| crystal | space group | system | measured | functional | remark | highest zone-center phonon [cm⁻¹] |
|---|---|---|---|---|---|---|
| PbLaAgSeTe2 | Cmcm | - | - | LDA | without LO-TO splitting | 157 |
| Sr4ZnAu | P4/mmm | - | - | PET-OMat-S (machine-learned potential) | without LO-TO splitting | 113 |
| 3R-WSe$_{2}$ | - | - | WSe2 (P63/mmc): highest zone-centre phonon = 310 cm⁻¹ (resonant Raman scattering) | r2SCAN+rVV10 | without LO-TO splitting | 308 |
| HfLuB$_{4}$ | Pmmm, no. 47 | - | - | GGA-PBEsol | without LO-TO splitting | 808 |
| SnBi2HfO6 | R3 | - | - | GGA-PBEsol | without LO-TO splitting | 597 |
| U2N3 | P-3m1 | - | - | r²SCAN | doubtful; without LO-TO splitting | 484 |
| anti-CdCl2-type Y$_{2}$C | - | shear strain of +4.5% between the [11$\bar{2}$0] and [1$\bar{1}$00] directions | - | HISS | without LO-TO splitting | 423 |
| W$_{3}$MoRu$_{2}$ | Cmmm, no. 65 | constrained to the Nb$_{3}$MoRu$_{2}$ lattice | - | GGA-PBEsol | without LO-TO splitting | 222 |
| Pb$_{2}$Pa$_{2}$O$_{7}$ | Cmmm, no. 65 | - | - | HSE06 | without LO-TO splitting | 685 |
| Bi$_{2}$O$_{2}$Se | I4/mmm, no. 139 | (100) biaxial strain, ε = +1% | - | LDA | without LO-TO splitting | 442 |
| Ge$_{2}$N$_{2}$O | I4/mmm, no. 139 | - | - | PET-OMAD-S (machine-learned potential) | without LO-TO splitting | 927 |
| A15 V$_{3}$Pt | - | - | - | HSE06 | without LO-TO splitting | 278 |